Calculated properties

Sr3RhGe3 (Cmcm, #63) by r²SCAN => energy above the convex hull 120 meV atom⁻¹, E_coh 3.84 eV/atom, electronic density of states at the Fermi level N(E_F) 0.54 per eV per atom, bare Sommerfeld coefficient 8.89 mJ/(mol K²), ρ 5.51 g/cc
CdCl2 (R-3m) by r²SCAN+rVV10 => C_V at 50 K 25.8 J/(mol K), C_V at 100 K 50.7 J/(mol K), C_V at 200 K 66.9 J/(mol K), C_V at 298 K 71.1 J/(mol K), C_V at 600 K 73.8 J/(mol K), C_V at 1000 K 74.4 J/(mol K) [measured: heat capacity 74.7 J/(mol K) (298.15 K, evaluated compilation)]
Ru2Co2Ni3 (Cmmm, #65) by PBEsol+DMFT => Sommerfeld coefficient γ 87.15 mJ/(mol K²)
Y2ZrN3 (I4/mmm) by PBEsol => minimum optical phonon frequency ω_min at the Γ point (imaginary modes negative) 166.7 cm^-1, average linear thermal expansion coefficient at room temperature 7.372 10⁻⁶/K, Grüneisen constant γ at room temperature 1.716, constant-pressure heat capacity at room temperature 124.08 J/(mol K), S(298.15 K) 120.90 J/(mol K)
Ga4Bi3Sb (P-43m, #215) by r²SCAN => average linear thermal expansion coefficient at room temperature 7.046 10⁻⁶/K, Grüneisen constant γ at room temperature 0.744, constant-pressure heat capacity at room temperature 193.52 J/(mol K), S(298.15 K) 344.00 J/(mol K)
Mg4PtAg (C2/m) by r²SCAN => energy above the convex hull 72 meV atom⁻¹, E_coh 2.98 eV/atom, electronic density of states at the Fermi level N(E_F) 0.28 per eV per atom, bare Sommerfeld coefficient 4.02 mJ/(mol K²), ρ 6.06 g/cc, energy of formation including the spin-orbit interaction -0.397 eV/atom
Ti5VC4 (C2/m, #12) by r²SCAN => energy above the convex hull 109 meV atom⁻¹, E_coh 6.62 eV/atom, electronic density of states at the Fermi level N(E_F) 0.67 per eV per atom, bare Sommerfeld coefficient 15.7 mJ/(mol K²), ρ 4.80 g/cc
V2SiO4 (Fd-3m, #227) by r²SCAN+U => 50 K vibrational entropy 2.1 J/(mol K), 100 K vibrational entropy 14.0 J/(mol K), 200 K vibrational entropy 55.3 J/(mol K), 298 K vibrational entropy 96.6 J/(mol K), 600 K vibrational entropy 194.6 J/(mol K), 1000 K vibrational entropy 277.2 J/(mol K)
ZnNiF5 (C2/c, #15) by r²SCAN+U => C_V at 50 K 29.4 J/(mol K), C_V at 100 K 71.4 J/(mol K), C_V at 200 K 122.5 J/(mol K), C_V at 298 K 144.9 J/(mol K), C_V at 600 K 165.9 J/(mol K), C_V at 1000 K 171.5 J/(mol K)
IrCo6 (R-3m, #166) by PBEsol+DMFT => Sommerfeld coefficient γ 96.32 mJ/(mol K²)
NbNi4Pd (F-43m, #216) by r²SCAN => energy above the convex hull 0.0 meV atom⁻¹, E_coh 5.14 eV/atom, electronic density of states at the Fermi level N(E_F) 0.51 per eV per atom, bare Sommerfeld coefficient 7.26 mJ/(mol K²), ρ 9.90 g/cc
BiNi2InO6 (R3) by r²SCAN+U => C_V at 50 K 26 J/(mol K), C_V at 100 K 77 J/(mol K), C_V at 200 K 157 J/(mol K), C_V at 298 K 197 J/(mol K), C_V at 600 K 234 J/(mol K), C_V at 1000 K 244 J/(mol K)
Co2Ir (Cmcm) by r²SCAN => energy above the convex hull 37 meV atom⁻¹, E_coh 5.49 eV/atom, electronic density of states at the Fermi level N(E_F) 0.86 per eV per atom, bare Sommerfeld coefficient 6.09 mJ/(mol K²), ρ 14.1 g/cc, energy of formation including the spin-orbit interaction 0.031 eV/atom
TiNbMoGa (P4mm, #99) by PBEsol+DMFT => Sommerfeld coefficient γ 4.628 mJ/(mol K²)
Ca2EuCu2O4Cl2 (I4/mmm, #139) by r²SCAN+U => energy above the convex hull 44 meV atom⁻¹, electronic density of states at the Fermi level N(E_F) 0.54 per eV per atom, bare Sommerfeld coefficient 14.0 mJ/(mol K²), ρ 5.03 g/cc
Zr3C2N (C2/c, #15) by r²SCAN => energy above the convex hull 0.0 meV atom⁻¹, E_coh 7.55 eV/atom, electronic density of states at the Fermi level N(E_F) 0.20 per eV per atom, bare Sommerfeld coefficient 2.82 mJ/(mol K²), ρ 6.77 g/cc
PtInGe (P4/nmm, #129) by r²SCAN => energy above the convex hull 24 meV atom⁻¹, E_coh 4.44 eV/atom, electronic density of states at the Fermi level N(E_F) 0.33 per eV per atom, bare Sommerfeld coefficient 2.31 mJ/(mol K²), ρ 10.62 g/cc, energy of formation including the spin-orbit interaction -0.436 eV/atom
MgNbCo2 (P4/mmm, #123) by r²SCAN => energy above the convex hull 32 meV atom⁻¹, E_coh 4.43 eV/atom, electronic density of states at the Fermi level N(E_F) 0.42 per eV per atom, bare Sommerfeld coefficient 4.00 mJ/(mol K²), ρ 6.64 g/cc
wurtzite-stannite copper cadmium germanium sulfide (Cu2CdGeS4) by r²SCAN => C_V at 50 K 56.8 J/(mol K), C_V at 100 K 109.6 J/(mol K), C_V at 200 K 163.2 J/(mol K), C_V at 298 K 181.6 J/(mol K), C_V at 600 K 194.4 J/(mol K), C_V at 1000 K 197.6 J/(mol K)
iron diphosphide (FeP2) (I4/mcm, #140) by PBEsol+DMFT => Sommerfeld coefficient γ 3.936 mJ/(mol K²)
Bi3InS6 (Cmc2_1, #36) by r²SCAN+rVV10 => 50 K vibrational entropy 70 J/(mol K), 100 K vibrational entropy 158 J/(mol K), 200 K vibrational entropy 293 J/(mol K), 298 K vibrational entropy 384 J/(mol K), 600 K vibrational entropy 553 J/(mol K), 1000 K vibrational entropy 679 J/(mol K)
ScZrMn4 (F-43m, #216) by PBEsol+DMFT => Sommerfeld coefficient γ 49.356 mJ/(mol K²)
In2SnS (I-42d, #122) by r²SCAN+rVV10, harmonic => upper edge divided by lower edge of the lowest-frequency gap in the r2SCAN phonon spectrum (set to 1 without a gap) 1.04, zero-point energy (r2SCAN) 25.4 meV atom⁻¹, lattice vibrational entropy (r2SCAN, T = 298 K) 164.8 J/(mol K)
magnesium cobaltite (MgCo2O4) (Fd-3m, #227) by r²SCAN, quasi-harmonic to first order, at constant pressure, with the electrons' part, if any => constant-pressure heat capacity C_p at room temperature computed with the r2SCAN functional 119.7 J/(mol K)
amorphous Si64C29O7 (at.%, density 2.610 g/cm³) by r²SCAN+rVV10 (remark: a learned potential made the glass) => S_vib(300 K) 1.68 k_B per atom, zero-point energy per atom 85.5 meV atom⁻¹
Mg2TiGa (P4/mmm) by r²SCAN => energy above the convex hull 85 meV atom⁻¹, E_coh 2.91 eV/atom, electronic density of states at the Fermi level N(E_F) 0.22 per eV per atom, bare Sommerfeld coefficient 2.04 mJ/(mol K²), ρ 3.84 g/cc
TiNbMoPd (P4mm, #99) by r²SCAN => energy above the convex hull 54 meV atom⁻¹, E_coh 5.51 eV/atom, electronic density of states at the Fermi level N(E_F) 0.77 per eV per atom, bare Sommerfeld coefficient 7.28 mJ/(mol K²), ρ 8.81 g/cc
Ag5PO4 (P-1, #2) by PET-MAD, harmonic, at constant volume, on a structure that the potential relaxed and DFT didn't => harmonic heat capacity at 298 K by a learned potential 203 J/(mol K)
Ac3Al4Sn2 (C2/m, #12) by r²SCAN => energy above the convex hull 0.0 meV atom⁻¹, E_coh 4.10 eV/atom, electronic density of states at the Fermi level N(E_F) 0.32 per eV per atom, bare Sommerfeld coefficient 6.84 mJ/(mol K²), ρ 6.59 g/cc, energy of formation including the spin-orbit interaction -0.606 eV/atom
iron monoaluminide (FeAl) (Pm-3m, #221) by PBEsol+DMFT => Sommerfeld coefficient γ 10.996 mJ/(mol K²)
CaMnCoSi2 (I-4m2, #119) by r²SCAN => energy above the convex hull 45 meV atom⁻¹, E_coh 4.35 eV/atom, electronic density of states at the Fermi level N(E_F) 0.32 per eV per atom, bare Sommerfeld coefficient 3.75 mJ/(mol K²), ρ 4.41 g/cc
La12Co7Al (R-3) by r²SCAN => energy above the convex hull 95 meV atom⁻¹, E_coh 4.20 eV/atom, electronic density of states at the Fermi level N(E_F) 0.81 per eV per atom, bare Sommerfeld coefficient 38.4 mJ/(mol K²), ρ 6.33 g/cc